We ran DFT-HSE06 on Nb2Co2GaBi (space group No. 122) and found that its calculated widest band gap in the vicinity of the Fermi level is 1.323 eV and its calculated energy gap between occupied and unoccupied states is 1.323 eV. We ran DFT-HSE06 on ordered In0.5Ga0.5As (space group No. 115) and found that its calculated widest band gap in the vicinity of the Fermi level is 0.687 eV and its calculated energy gap between occupied and unoccupied states is 0.687 eV. In the lab, In0.5Ga0.5As (alloy, F-43m) shows a band gap of 0.72 eV (polycrystal, 300 K, direct, n = 5e16 to 2.5e18 cm-3, photoconductivity). When neutral helium at an interstitial site (He_{i}) in Ca2SbAt (space group No. 166) (28-atom host supercell) is calculated with sX-LDA (remark: doubtful: the step to a band edge, which was taken from another method's bands, may not hold here), the calculated widest band gap in the vicinity of the Fermi level is 1.290 eV and the calculated energy gap between occupied and unoccupied states is 1.290 eV. When a neutral oxygen vacancy (V_{O}) (site 4 of 5) in Sc2AlNbO7 (space group No. 8) (33-atom host supercell) is calculated with DFT-r2SCAN, the calculated widest band gap in the vicinity of the Fermi level is 2.472 eV and the calculated energy gap between occupied and unoccupied states is 1.972 eV. We ran DD-RSH-CAM on a selenium-on-sulfur substitution (Se_{S}) (site 3 of 4) in RbSbS2 (space group No. 2) (1/16 substitution) and found that its calculated widest band gap in the vicinity of the Fermi level is 3.238 eV and its calculated energy gap between occupied and unoccupied states is 3.238 eV. We ran r2SCAN+rVV10 on a neutral Se-on-S antisite (site 1 of 5) in Hg2Zn6S5Se3 (space group R3m) (48-atom cell) and found that its calculated widest band gap in the vicinity of the Fermi level is 0.394 eV and its calculated energy gap between occupied and unoccupied states is 0.394 eV. When Li2Ba2ZrS5 (space group No. 12) is calculated with vdW-DF3-opt1, the calculated widest band gap in the vicinity of the Fermi level is 0.868 eV and the calculated energy gap between occupied and unoccupied states is 0.868 eV. We ran MS0 on c-Hf3N4 and found that its calculated widest band gap in the vicinity of the Fermi level is 1.264 eV and its calculated energy gap between occupied and unoccupied states is 1.264 eV. In experiments on it, the band gap is 1.8 eV (cubic (c-Hf3N4)). When chalcopyrite CuInTe2 is calculated with DFT-HSE06, the calculated widest band gap in the vicinity of the Fermi level is 0.970 eV and the calculated energy gap between occupied and unoccupied states is 0.970 eV. When it is measured, the band gap is 1.06 eV. We ran PBE0 on ordered MgIn0.5Al1.5O4 (space group No. 12) and found that its calculated widest band gap in the vicinity of the Fermi level is 6.098 eV and its calculated energy gap between occupied and unoccupied states is 6.098 eV. We ran DFT-HSE06 on Al substituting for Zn in Sr2Zn2Sb2O (space group P63/mmc) (1 in 12) (remark: doubtful) and found that its calculated widest band gap in the vicinity of the Fermi level is 0.998 eV. We ran optB88-vdW on Sb substituting for Te (site 3 of 6) in MgCd2Zn3Te6 (space group Pm) (1 in 12) and found that its calculated widest band gap in the vicinity of the Fermi level is 0.671 eV and its calculated energy gap between occupied and unoccupied states is 0.000 eV.